Reported measurements

Zr2Co (I4/mcm, 12 atoms per cell, 303 K, powder XRD) | measured | unit cell volume 223 Å³, or 18.59 Å³ per atom
W2B (I4/mcm, 12 atoms per cell, powder, X-ray diffraction) | measured | unit cell volume 147.1 Å³, or 12.26 Å³ per atom
Cu2MoSeO7 (P21/c, Z = 4, 293 K, diffraction) | measured | unit cell volume 596.8 Å³, or 13.56 Å³ per atom
Cu2CdGeS4 (orthorhombic wurtzite-like, Pmn21, 16 atoms per cell, diffraction) | measured | unit cell volume 317.4 Å³, or 19.84 Å³ per atom
InC8NO8 (Pbcn, 72 atoms per cell, 100 K, diffraction) | measured | unit cell volume 969.5 Å³, or 13.47 Å³ per atom
LaSF (P4/nmm, Z = 2, single crystal, single-crystal X-ray diffraction) | measured | unit cell volume 114.5 Å³, or 19.09 Å³ per atom
AgH6C6O4Cl (Cmcm, 72 atoms per cell, 158 K, diffraction) | measured | unit cell volume 751.4 Å³, or 10.44 Å³ per atom
Ni2Sc (C15 Cu2Mg type, Fd-3m, 24 atoms per cell) | measured | unit cell volume 332.2 Å³, or 13.84 Å³ per atom
NdRh4B4 (CeCo4B4 type, P42/nmc, 18 atoms per cell) | measured | unit cell volume 212.4 Å³, or 11.80 Å³ per atom
YNbO4 (scheelite, I41/a, 24 atoms per cell) | measured | unit cell volume 290.5 Å³, or 12.10 Å³ per atom
K2ZrHF7 (Pbca, 88 atoms per cell, 203 K, diffraction) | measured | unit cell volume 1303 Å³, or 14.81 Å³ per atom
GdPS4 (I41/acd, 96 atoms per cell, diffraction) | measured | unit cell volume 2191 Å³, or 22.82 Å³ per atom
C7H9NO2 (P-1, 38 atoms per cell, 294 K, diffraction) | measured | unit cell volume 334.9 Å³, or 8.81 Å³ per atom
ZrMo2 (Laves, Fd-3m, 24 atoms per cell) | measured | unit cell volume 438.6 Å³, or 18.28 Å³ per atom
EuMg3SiN4 (I41/a, Z = 16, 293 K, diffraction) | measured | unit cell volume 1796 Å³, or 12.47 Å³ per atom
ZrSiO4 (zircon, tetragonal, I41/amd, Z = 4) | measured | unit cell volume 260.8 Å³, or 10.87 Å³ per atom